| Formula | Space group | System | Method | Result | lab value |
|---|---|---|---|---|---|
| BeAs | No. 216 | - | r2SCAN+rVV10 | formation energy from the elements 0.10 eV atom⁻¹ | - |
| griceite (lithium fluoride) | - | +1% biaxial strain in the (111) plane | PBEsol+D3(BJ) | conduction-band effective mass 0.88 m0 | - |
| hcp scandium | - | - | PBE | volume 24.6 Å³ per atom | volume = 24.81 Å³/atom (diffraction) |
| Y₃Pd₄ | No. 148 | - | r²SCAN | ρ 7.98 g/cm3; E_hull (compound itself excluded from the hull) -7 meV atom⁻¹; atomisation energy per atom 5.04 eV atom⁻¹; DOS at the Fermi level 0.39 per eV per atom | - |
| Sc₂CI | No. 194 | - | r²SCAN | r2SCAN electron-phonon resistivity at 300 K in the lowest-resistivity direction 54.04 μΩ·cm; resistivity ratio of the least conductive to the most conductive direction at the r2SCAN level 2.3; r2SCAN electron-phonon resistivity at 77 K in the Ziman approximation 5.78 μΩ·cm; temperature coefficient of the phonon-limited resistivity at 300 K in r2SCAN 0.42 % per K; Drude relaxation time at 300 K (r2SCAN) 9.1 fs; unscreened plasma frequency ωp from the r²SCAN functional 2.83 eV | - |
| α-Sn | Fd-3m | - | GFN1-xTB (tight binding) | volume 34.4 Å³ per atom | volume = 34.19 Å³/atom (diffraction) |
| K₂Cd₂SnP | No. 129 | - | PBEsol | electron-phonon resistivity at 300 K 40.9 μΩ·cm | - |
| purple plague (AuAl₂) | - | - | r²SCAN | incompressibility 119 GPa | - |